Calculated properties

| Crystal | Symmetry | Case | Theory | Calculated VBM–CBM gap [eV] | lab value |
|---|---|---|---|---|---|
| Si2O(BO3)2 | R-3 | - | an optimally tuned hybrid | 10.2 | - |
| Lu(BH4)3 | Fm-3c | - | r²SCAN | 5.1 | - |
| Ag3AuZn | P1, triclinic | - | HSE | 0.0 | - |
| Rb3ScBi2 | Ibam | - | HSE | 0.9 | - |
| ZrNi2In5 | I4/mmm | +1.5% biaxial strain in the (001) plane | vdW-DF2 | 0.0 | - |
| Ti3Zn2O8 | P6_3mc, hexagonal | - | HSE | 4.0 | - |
| Li2MnF5 | C2/c | - | r²SCAN+U | 2.4 | - |
| Al3Sc | R-3m, rhombohedral | - | HSE | 0.0 | - |
| Ti3CsO6 | Immm, orthorhombic | - | HSE | 0.5 | - |
| CoNa5O4 | Pbca, orthorhombic | - | HSE | 3.1 | - |
| cubic HfO2 | Fm-3m, cubic | - | GW (G₀W₀@r²SCAN) | 5.8 | HfO2 (phase not stated): band gap 5.8 eV |
| ordered Ga0.4Al0.6N | I4/mmm, tetragonal | at 6 GPa | HSE | 3.6 | Ga0.4Al0.6N (alloy, wurtzite, P63mc): band gap 4.72 eV (film, 295 K, optical transmission) |
| CdBH5 | C2/c | -1.5% biaxial strain in the (001) plane | GGA-PBEsol | 2.0 | - |
| C16H20O3S | Cc | - | HSE | 3.7 | - |
| BiSbTe2S | R3m, rhombohedral | - | r²SCAN+rVV10 | 0.5 | - |
| RbSbF6 | R-3 | - | HSE | 7.8 | - |